First-principles data

[r2SCAN+U shifted to the HSE06 gap] CrHfF6 (No. 139): onset of direct absorption at 1 per μm = 4.09 eV, calculated onset above band gap = 0.20 eV, onset of direct absorption at 10 per μm = 6.81 eV, direct absorption at 589 nm = 0.00 per μm, efficiency of an ideal solar cell 0.5 μm thick by direct absorption = 0.0 %
[DFT (r2SCAN)] YFe2C2 (No. 139): volume = 11.2 Å³/atom
[DFT (r2SCAN)] NiPdCu6 (No. 123) (remark: metallic, and in good metals electrons carry most of the heat): bulk over shear modulus = 3.20, longitudinal sound speed = 5.05 km/s, transverse sound speed = 2.37 km/s, mean sound speed = 2.67 km/s, Debye temperature = 349 K, minimum lattice thermal conductivity = 1.1 W/(m K)
[r2SCAN + SOC] SrAlB3O7 (No. 67), hole transport: highest power factor over relaxation time (300 K) = 19 ×10¹⁰ W/(m K² s), highest power factor over relaxation time (600 K) = 34 ×10¹⁰ W/(m K² s), highest power factor over relaxation time (900 K) = 37 ×10¹⁰ W/(m K² s)
[DFT (r2SCAN)] K2GaH5 (No. 123): elastic Debye temperature = 361.6 K
[r2SCAN+rVV10] ZnO(10-10) (P63mc) on GaS(0001) (P63/mmc): work of separation = 0.41 J/m², shortest distance across = 3.05 Å, interface dipole = 0.45 eV
[rev-vdW-DF2] sulfur trioxide (No. 14): volume = 13.1 Å³/atom; vs lab value: volume 13.78 Å³/atom (diffraction)
[PET-OMat-S (machine-learned potential)] RuCoPbO6 (P312): volume = 12.5 Å³/atom